{"formula": "MgV2O6", "sg": "C2/m", "case": "-1.2% uniaxial strain along [100]", "xc": "evGW0@r2SCAN", "remark": "doubtful: a label or description may not fit the structure that was computed", "theoretical smallest direct gap [eV]": 5.559}
{"formula": "monoclinic GeSiS₃", "sg": "P2₁/c", "case": "vanadium atom occupying a germanium lattice site", "xc": "r2SCAN+rVV10 with HSE06 band edges", "remark": "further charges may be stable", "zero phonon line (electron capture at charge +1) [eV]": 2.10, "relaxation energy (electron capture at charge +1) [eV]": 0.48, "mean phonon energy (electron capture at charge +1) [meV]": 37, "lower bound on the Huang Rhys factor (electron capture at charge +1)": 13.0, "classical barrier to nonradiative capture (electron capture at charge +1) [eV]": 1.38, "emission peak if radiative (electron capture at charge +1) [eV]": 1.62}
{"formula": "ZnGa2GeN4", "sg": "I-42m", "case": "Ni on Zn's site", "xc": "r2SCAN with HSE06 band edges", "remark": "further charges may be stable", "transition level above valence band (+1/0) [eV]": 1.09, "transition level below conduction band (+1/0) [eV]": 1.90}
{"formula": "rhombohedral Sr₃CaPtO₆", "sg": "R3̄c", "case": "p-type conduction", "xc": "r2SCAN+SOC", "remark": "The holes are so heavy that they may hop rather than move in bands, which the calculation assumes", "Seebeck coefficient at 300 K (doping 1e+18 per cm³) [μV/K]": 744, "Seebeck coefficient at 300 K (doping 1e+19 per cm³) [μV/K]": 546, "Seebeck coefficient at 300 K (doping 1e+20 per cm³) [μV/K]": 348, "Seebeck coefficient at 300 K (doping 1e+21 per cm³) [μV/K]": 154}
{"formula": "rhombohedral Cs₃Sm₃ZrS₈", "sg": "R3̄m", "xc": "r2SCAN+rVV10 shifted to the HSE06 gap", "refractive index at 589 nm (across c)": 2.41, "refractive index at 589 nm (along c)": 2.24}
{"formula": "B19 VPt", "measured": "VPt (P4/mmm): volume 14.08 Å³/atom (diffraction)", "xc": "PBEsol", "volume [Å³/atom]": 13.7}
{"formula": "Rb3SbSe3", "sg": "P213", "xc": "HSE06", "theoretical least direct gap [eV]": 3.17, "theoretical band gap with spin-orbit coupling [eV]": 3.04, "theoretical least direct gap with spin-orbit coupling [eV]": 3.06}
{"formula": "orthorhombic CsNd₂Ag₃Te₅", "sg": "Cmcm", "xc": "r2SCAN+rVV10", "density [g/cm³]": 6.55, "energy above competing phases [meV/atom]": -15}